Compound & Symmetry & System & Method & Remark & Result & measured \\
\hline
Cu3Mo2O9 & P-1, #2 & - & r²SCAN+U & - & bulk modulus 40 GPa & - \\
Cd3GeSe2F6 & C2/m, #12 & - & DFT-r2SCAN & - & electron density of states mass 0.32 m_e; effective density of conduction states at 300 K 4.6e+18 per cm³; distance to the next conduction band 1.96 eV; hole mass 2.8 m_e; hole density of states mass 5.8 m_e; effective density of valence states at 300 K 3.5e+20 per cm³ & - \\
ScTiCo2 & Fm-3m, #225 & double counting: fixed, bands: r2scan, kelvin: 600 & r²SCAN+DMFT at 600 K with a fixed double counting & - & magnetic ions' share of the states at the poorer edge of the gap by DMFT, taken as 0 if there is no gap or a wide band sets it 0.00 % & - \\
Al2S3 & P3m1 & - & rev-vdW-DF2 & - & theoretical band gap 1.90 eV & Al2S3 (P61): band gap 4.1 eV \\
NiPO4 & Pna2_1, #33 & - & r²SCAN+U & - & mean Bader charge (Ni) 1.67 e; mean Bader charge (P) 3.88 e; mean Bader charge (O) -1.39 e & - \\
C24H28O11S2 & C2 & - & r²SCAN+rVV10 shifted to the HSE06 gap & - & refractive index at long wavelengths 1.65; electronic permittivity 2.72; refractive index at 589 nm 1.68; birefringence at long wavelengths 0.148; birefringence at 589 nm 0.169; Abbe number 34 & - \\
YNiGe3 & Cmmm, #65 & - & MS2 & - & longitudinal speed of sound 5.43 km/s; transverse speed of sound 3.23 km/s; Debye temperature 408 K & Debye temperature 236 K (from the heat capacity, on a single crystal) \\
HgZnTe2 & Cm, #8 & - & DFT-PBEsol & - & volume 31.0 Å³ per atom & - \\
CaNpO4 & C2/m, #12 & - & r²SCAN+rVV10 & - & bulk modulus 143 GPa & - \\
CaRh2B2 & Fddd, #70 & - & DFT-r2SCAN & - & resistivity at 300 K (a) 33 μΩ cm; resistivity at 300 K (b) 32 μΩ cm; resistivity at 300 K (c) 65 μΩ cm & - \\
C4H10N3O5P & P-1, #2 & - & r²SCAN+rVV10 shifted to the HSE06 gap & - & onset of direct absorption at 1 per μm 4.25 eV; theoretical onset above band gap 0.07 eV; onset of direct absorption at 10 per μm 4.28 eV; direct absorption at 589 nm 0.00 per μm; efficiency of an ideal solar cell 0.5 μm thick by direct absorption 0.0 % & - \\
La2Co2O3Se2 & I4/mmm, #139 & - & DFT-r2SCAN & - & elastic constant (C11) 190 GPa; elastic constant (C12) 85.6 GPa; elastic constant (C13) 57.7 GPa; elastic constant (C33) 92.4 GPa; elastic constant (C44) 39.5 GPa; elastic constant (C66) 63.7 GPa & - \\
Fm-3m ZrN (100)/Pnma GeS (100) & - & - & r²SCAN+rVV10 & this method failed a lab check: work of separation & work of separation 0.92 J/m² & - \\
PtAl2V2Te7 & R3m & - & r²SCAN+D4 & - & largest atomic moment 2.48 μB; magnetisation 0.00 T; lead of parallel spins over the best other order -94.8 meV per magnetic atom & - \\
Ca2NiPtP2 & Pmc2_1, #26 & - & DFT-r2SCAN & - & states at the Fermi level 0.10 per eV per atom & - \\
Y5Pb3 & P6_3/mcm, #193 & - & DFT-r2SCAN & metallic, and in good metals electrons carry most of the heat & bulk over shear modulus 1.42; longitudinal sound speed 4.01 km/s; transverse sound speed 2.42 km/s; mean sound speed 2.68 km/s; Debye temperature 258 K; minimum lattice thermal conductivity 0.52 W/(m K) & - \\
NbSi4GeC4 & Cm, #8 & - & DFT-r2SCAN & - & volume 12.6 Å³ per atom & - \\
Pt8Si2B & C2/m, #12 & - & DFT-r2SCAN & - & shear modulus 50 GPa; Young's modulus 139 GPa & - \\
CaNbO3 & Pnma & - & DFT-r2SCAN & - & superconducting temperature at other mu star (0.10) 0.55 K; superconducting temperature at other mu star (0.16) 0.00 K & - \\
Na2Zn2O3(10-2) slab & P2_1/c, #14 & terminated by Na over Zn, from the bulk band edges & DFT-r2SCAN & - & surface electron affinity 2.23 eV & - \\
ZrF4 & P21/c & no spin & r²SCAN+U+rVV10 & - & density 4.69 g/cm³ & ZrF4 (monoclinic, C2/c): density 4.6 g/cm³ (single crystal) \\
HfZrO4 & I4_1md, #109 & - & DFT-r2SCAN & - & hole mass (in the ab plane) 1.9 m_e; hole mass (along c) 2.1 m_e & - \\
(N2H6)2(N2H5)2(P6O18) & P-1 & - & r²SCAN+rVV10 & - & electrons per atom (filled shells, P 3p) 1.2; band centre from the valence band top (filled shells, P 3p) -5.80 eV; electrons per atom (filled shells, O 2p) 5.0; band centre from the valence band top (filled shells, O 2p) -3.05 eV; electrons per atom (filled shells, N 2p) 3.8; band centre from the valence band top (filled shells, N 2p) -6.26 eV & - \\
HfRh2Cu & Fm-3m, #225 & - & DFT-r2SCAN & - & interband ε2 (0.5 eV) 27; interband ε2 (0.75 eV) 56; interband ε2 (1 eV) 37; interband ε2 (1.25 eV) 31; interband ε2 (1.5 eV) 36; interband ε2 (2 eV) 16 & - \\
Sr2P4O12·6H2O & P-1 & (100) surface, ending in OH2 (out of PO3H2) over Sr, O, 2 O, PO2 (out of PO3H2) and H & DFT-r2SCAN & - & surface energy 0.39 J/m² & - \\
cotunnite-type CaF2 & - & point defect V_Ca, in the growth regime where the defect forms most readily & r²SCAN with HSE06 band edges & - & formation energy with Fermi level in mid gap -2.83 eV & - \\
ferroelectric orthorhombic HfO2 & - & under uniaxial strain of -3% in the [001] direction & DFT-PBEsol & - & energy relative to the unstrained cell 10.59 meV/atom; uniaxial stress, positive in tension -9.823 GPa & - \\
Li3Cu(SO4)2·2H2O & P1 & - & DFT-r2SCAN & - & formation energy -1.55 eV per atom & - \\
CdHg4Se3Te2 & Cm & - & HISS & - & theoretical band gap 0.39 eV & - \\
Ca5LaGa6 & Cmmm, #65 & - & DFT-r2SCAN & - & absorption of a small sphere in water (400 to 700 nm) 20 μm²/μm³; absorption of a small sphere in water (700 to 1350 nm) 5.9 μm²/μm³ & - \\
Cs2Al2O(AsO4)2 & P-1, #2 & electrons in the conduction band & HSE06 + spin-orbit coupling & - & Seebeck coefficient at 600 K (doping 1e+18 per cm³) -485 μV/K; Seebeck coefficient at 600 K (doping 1e+19 per cm³) -290 μV/K; Seebeck coefficient at 600 K (doping 1e+20 per cm³) -118 μV/K & - \\
GeVO4 & Cmmm, #65 & - & r²SCAN+U & - & mean Bader charge (Ge) 2.57 e; mean Bader charge (V) 2.27 e; mean Bader charge (O) -1.21 e & - \\